We ran GGA-PBE on α-beryllium chloride (space group Ibam, orthorhombic) and found that its a is 6.111 angstrom, its lattice constant b is 11.149 angstrom and its unit cell dimension c is 5.251 angstrom. When it is measured, a = 5.285, b = 9.807, c = 5.227 Å (diffraction, on the paper's own axes). When the sodium silver fluoride NaAgF2 (space group C2/m, monoclinic) is calculated with GGA-PBEsol, the a is 5.645 angstrom, the lattice constant b is 3.261 angstrom, the unit cell dimension c is 6.803 angstrom, the ρ_calc is 4.655 g/cc, the average distance from each atom to its closest neighbor is 2.088 angstrom and the Ag–neighbour distance averaged over the 2 closest atoms is 2.033 angstrom. We ran r²SCAN on tetragonal SiS2 (space group I-42d) (+0.8% biaxial strain in the (001) plane) and found that its a is 5.589 angstrom, its unit cell dimension c is 8.622 angstrom, its ρ_calc is 2.274 g/cc, its average distance from each atom to its closest neighbor is 2.137 angstrom, its d_min(S–first shell) is 2.137 angstrom and its maximum distance from S to its first-shell neighbors is 2.137 angstrom. Measurements on unstrained SiS2 (I-42d) find a = 5.42, c = 8.718 Å (diffraction). Measurements on unstrained SiS2 (Ibam) find a density of 2020 kg/m³ (298 K). When the gallium aluminum nitride GaAl2N3 (space group Imm2, orthorhombic) is calculated with GGA-PBEsol, the a is 3.127 angstrom, the lattice constant b is 9.376 angstrom, the unit cell dimension c is 4.415 angstrom, the ρ_calc is 4.252 g/cc and the average distance from each atom to its closest neighbor is 1.901 angstrom. We ran r²SCAN on MgCd2SnO4 (space group Imm2) and found that its a is 5.705 angstrom, its lattice constant b is 5.861 angstrom, its unit cell dimension c is 8.158 angstrom, its ρ_calc is 5.258 g/cc, its average distance from each atom to its closest neighbor is 2.084 angstrom and its d_min(Mg–first shell) is 2.006 angstrom. When MgZn2Se2Te (space group Cmc21) is calculated with r²SCAN, the a is 4.177 angstrom, the lattice constant b is 21.65 angstrom, the unit cell dimension c is 6.855 angstrom, the ρ_calc is 4.721 g/cc, the average distance from each atom to its closest neighbor is 2.512 angstrom and the Zn–neighbour distance averaged over the 4 closest atoms is 2.552 angstrom. We ran r²SCAN on Ir3In2Al (space group P4/mmm) and found that its a is 3.018 angstrom, its unit cell dimension c is 10.31 angstrom, its ρ_calc is 14.74 g/cc, its average distance from each atom to its closest neighbor is 2.698 angstrom, its d_min(Al–first shell) is 2.598 angstrom and its maximum distance from Al to its first-shell neighbors is 2.598 angstrom. We ran r²SCAN on wurtzite beryllium oxide (pressurized to 6 GPa) and found that its a is 2.671 angstrom, its unit cell dimension c is 4.338 angstrom, its ρ_calc is 3.098 g/cc, its average distance from each atom to its closest neighbor is 1.631 angstrom, its d_min(O–first shell) is 1.631 angstrom and its maximum distance from O to its first-shell neighbors is 1.639 angstrom. Experiment gives BeO (wurtzite, P63mc) at ambient pressure a = 2.698, c = 4.376 Å and a density of 3.025 g/cm³ (single crystal). We ran PBE+D3 on C14 ScMn2 and found that its a is 4.830 angstrom and its unit cell dimension c is 8.058 angstrom. In the lab, it shows a = 5.033, c = 8.278 Å (MgZn2 type (C14)). We ran BEEF-vdW on the Sc-Al compound Sc2Al (space group P63/mmc, hexagonal) and found that its a is 4.890 angstrom and its unit cell dimension c is 6.141 angstrom. Experiment gives it a = 4.888, c = 6.166 Å (Ni2In type, powder, X-ray diffraction). When the beryllium zinc telluride BeZnTe2 (space group P-4m2, tetragonal) is calculated with r²SCAN, the a is 4.152 angstrom, the unit cell dimension c is 5.926 angstrom, the ρ_calc is 5.357 g/cc, the average distance from each atom to its closest neighbor is 2.517 angstrom, the d_min(Te–first shell) is 2.483 angstrom and the maximum distance from Te to its first-shell neighbors is 2.622 angstrom. We ran r²SCAN on the Au-Cu-In-Bi compound AuCuIn2Bi4 (space group P3m1, trigonal) (under biaxial strain of +0.5% in the (0001) plane) and found that its a is 4.550 angstrom, its unit cell dimension c is 12.31 angstrom, its ρ_calc is 9.972 g/cc, its average distance from each atom to its closest neighbor is 2.925 angstrom, its d_min(In–first shell) is 2.898 angstrom and its maximum distance from In to its first-shell neighbors is 3.471 angstrom. When the francium potassium arsenide FrK2As (space group Fm-3m, cubic) is calculated with r²SCAN, the a is 8.377 angstrom, the ρ_calc is 4.250 g/cc, the average distance from each atom to its closest neighbor is 3.627 angstrom and the shortest nearest-neighbor distance is 3.627 angstrom. We ran r²SCAN on a Cl-on-S substitution in Ti2S3 (titanium(III) sulfide) (space group R-3, rhombohedral) (1/18 substitution) and found that its a is 5.961 angstrom, its unit cell dimension c is 17.33 angstrom, its average of the 4 shortest interatomic distances from the doping site is 2.619 angstrom and its lattice volume change on a per-atom basis is 0.492 %. We ran r²SCAN on CrSi2-type tantalum digermanide (pressurized to 15 GPa) and found that its a is 4.824 angstrom, its unit cell dimension c is 6.620 angstrom, its ρ_calc is 12.18 g/cc, its average distance from each atom to its closest neighbor is 2.602 angstrom, its d_min(Ge–first shell) is 2.594 angstrom and its maximum distance from Ge to its first-shell neighbors is 2.815 angstrom. In the lab, TaGe2 (CrSi2 type, P6222) at ambient pressure shows a = 4.943 Å and a density of 11.28 g/cm³ (pycnometric). When WNb3S7Te (space group Pm, monoclinic) is calculated with r2SCAN+rVV10, the a is 5.787 angstrom, the lattice constant b is 3.346 angstrom, the unit cell dimension c is 12.60 angstrom, the ρ_calc is 5.547 g/cc, the average distance from each atom to its closest neighbor is 2.469 angstrom and the conventional-cell β is 90.35 deg. When Ag2ZnSiO4 (space group Pc, monoclinic) (under biaxial strain of +1.6% in the (001) plane) is calculated with r²SCAN, the a is 5.563 angstrom, the lattice constant b is 5.545 angstrom, the unit cell dimension c is 8.721 angstrom, the ρ_calc is 5.883 g/cc, the average distance from each atom to its closest neighbor is 1.850 angstrom and the d_min(Si–first shell) is 1.635 angstrom. As measured, Ag2ZnSiO4 (Pc) has a = 5.42 Å (powder X-ray diffraction, on the paper's own axes). We ran GGA-PBEsol on an Ag-on-Rh substitution (next to 6 Al and 3 U) in U-Rh-Al compound URhAl (space group P-62m, hexagonal) (1/9 substitution) and found that its a is 6.763 angstrom, its unit cell dimension c is 4.122 angstrom, its average of the 9 shortest interatomic distances from the doping site is 2.759 angstrom and its lattice volume change on a per-atom basis is 1.273 %. We ran r²SCAN on the scandium indium aluminum nitride Sc3InAlN5 (space group R3m, rhombohedral) (pressurized to 2 GPa) and found that its a is 3.153 angstrom, its unit cell dimension c is 38.25 angstrom, its ρ_calc is 5.246 g/cc, its average distance from each atom to its closest neighbor is 2.204 angstrom, its d_min(Sc–first shell) is 2.217 angstrom and its maximum distance from Sc to its first-shell neighbors is 2.241 angstrom. We ran r²SCAN on an Ag-on-Mo substitution in Chevrel-phase Mo3Se4 (1/12 substitution) and found that its a is 9.789 angstrom, its unit cell dimension c is 11.18 angstrom and its average of the 9 shortest interatomic distances from the doping site is 2.778 angstrom. We ran B3LYP on zircon-type dysprosium vanadate and found that its a is 7.182 angstrom and its unit cell dimension c is 6.318 angstrom. In experiments on DyVO4 (I41/amd), a = 7.12, c = 6.29 Å (powder XRD). We ran r²SCAN on a Sn-on-Sc substitution (site 3 of 4) in yttrium scandium aluminum nitride YSc4AlN6 (space group P3m1, trigonal) (x_Sn = 25%) and found that its a is 3.180 angstrom, its unit cell dimension c is 15.74 angstrom, its average of the 6 shortest interatomic distances from the doping site is 2.209 angstrom and its lattice volume change on a per-atom basis is 0.908 %. When Pd5Cu5B2 (space group F-43m) is calculated with r²SCAN, the a is 10.52 angstrom. Measurements on Pd5Cu5B2 (F-43m) find a = 10.527 Å (293 K, diffraction). When the Fe-Ir-Rh compound FeIr2Rh (space group I-4m2, tetragonal) (pressurized to 6 GPa) is calculated with r²SCAN, the a is 3.775 angstrom, the unit cell dimension c is 7.520 angstrom, the ρ_calc is 16.83 g/cc, the average distance from each atom to its closest neighbor is 2.664 angstrom, the d_min(Rh–first shell) is 2.664 angstrom and the maximum distance from Rh to its first-shell neighbors is 2.669 angstrom.